Simulation summary

Crystal	Symmetry	System	Method	Cell volume per atom [Å3/atom]	experimental value
AgCuHgGeSe<sub>4</sub>	#82	-1% equibiaxial strain in (100)	PBEsol	24	-
LiTlCl<sub>4</sub>	#12	-	rev-vdW-DF2	24	-
MgSe	#10	-	r2SCAN+rVV10	23	-
WMo2Al8	C2/m	-	PBEsol	15	-
Ni<sub>3</sub>Te<sub>4</sub>	#227	-	r2SCAN	22	-
PbHfO<sub>3</sub>	#160	pressure: 5 GPa	optB88-vdW	14	PbHfO3 (Pbam) at ambient pressure: volume = 14.10 Å³/atom (100 K, diffraction)
Rb<sub>2</sub>MoOBr<sub>5</sub>	#107	-	r2SCAN+U+rVV10	31	-
V<sub>4</sub>GeSiC<sub>2</sub>	#187	-	r2SCAN	11	-
LiIrS<sub>2</sub>	#194	-	PBEsol	17	-
C54-TiSi<sub>2</sub>	-	uniaxial [100] strain of -1.2%	AM05	14	unstrained TiSi2 (Fddd): volume = 14.14 Å³/atom (diffraction)
LiReO<sub>4</sub>	#88	-	r2SCANh	13	LiReO4 (P-1): volume = 14.47 Å³/atom (diffraction)
LaIn<sub>6</sub>Sn	#65	-	r2SCAN	27	-
Cu<sub>2</sub>MgSiSe<sub>2</sub>S<sub>2</sub>	#31	random solid solution	r2SCAN	20	-
Sc<sub>2</sub>Si<sub>3</sub>Ge	#166	-	r2SCAN+SOC	17	-
Bi<sub>12</sub>WMo<sub>3</sub>Te<sub>2</sub>O<sub>36</sub>	#1	-	r2SCAN	14	-
SnS	#62	-	HSEsol	24	volume = 24.31 Å³/atom (diffraction)